S3 Se1 Sr4 (space group C2/m), Co substitutional on Sr, site multiplicity 4, Wyckoff letter i, coordinates 0.37, 0, 0.13 | r2SCAN+rVV10 with HSE06 band edges (remark: further charges may be stable) | (3+/+) level relative to the valence band maximum 0.08 eV | (3+/+) level's depth below the conduction band minimum 3.19 eV | (+/0) level relative to the valence band maximum 0.31 eV | (+/0) level's depth below the conduction band minimum 2.97 eV | (0/−) level relative to the valence band maximum 2.00 eV | (0/−) level's depth below the conduction band minimum 1.28 eV
Br4 Nb1 O1 Tl1 (space group C2) | r2SCAN and r2SCAN+rVV10 | ε(0) 13.8
C1 Co3 Ge1 Sc1 (space group P6/mmm) | r2SCAN | bulk modulus K 211 GPa
Ca1 F6 Rb3 (space group P-1) | r2SCAN | ⟨V_Bader⟩(Rb) 25.6 Å^3 | ⟨V_Bader⟩(Ca) 11.9 Å^3 | ⟨V_Bader⟩(F) 17.5 Å^3
Br7 Mn2 Na2 (space group C2/m) | r2SCAN+U+rVV10 | average spin moment per Mn atom including induced moments 4.5 Bohr magnetons
Ag1 O3 Pd1 (space group Cmmm) | r2SCAN | resistivity–mean free path product along the worst axis 43.6 ×10⁻¹⁶ Ω m² | current spin polarization -22 %
Gd8MnAl7O24 (space group P-1) | HSE06 (remark: the magnetic order is undecided) | largest atomic magnetic moment 6.88 Bohr magnetons | saturation magnetisation μ_0M_s 0.67 T | min(E_non-FM) − EFM -3 meV per magnetic atom
HP1-SiS2 (space group P21/c), -2.4% uniaxial strain along [001] | r2SCAN+D3(BJ) | me* 0.57 mₑ
NaMgP (space group P4/nmm) | LDA | theoretical minimum direct band gap 1.503 eV
BiSeBr (space group Pnma) | HSE06 | theoretical direct gap Eg^dir 2.36 eV | theoretical Eg^SOC 1.47 eV | theoretical minimum vertical band gap in the presence of SOC 1.52 eV; vs expt.: optical gap 1.54 eV (light polarised E perpendicular to c); BiSeBr (Pnma): smallest direct gap 1.54 eV (film, room-temperature photoluminescence peak)
Nb1 Si1 Ti2 (space group Cmcm) | r2SCAN | D_calc 5.52 g/cm^3 | energy relative to competing phases 26 meV per atom | cohesive energy of the solid 5.63 eV per atom | DOS at EF 0.66 per eV per atom
cubic indium oxide, complex of a Si substitutional on In and a C substitutional on O | HSE06 (remark: C_O–Si_In(+4) has rearranged away from the named sites; C_O–Si_In(+3) has rearranged away from the named sites) | (4+/3+) level relative to the valence band maximum 1.99 eV | (4+/3+) level's depth below the conduction band minimum 0.61 eV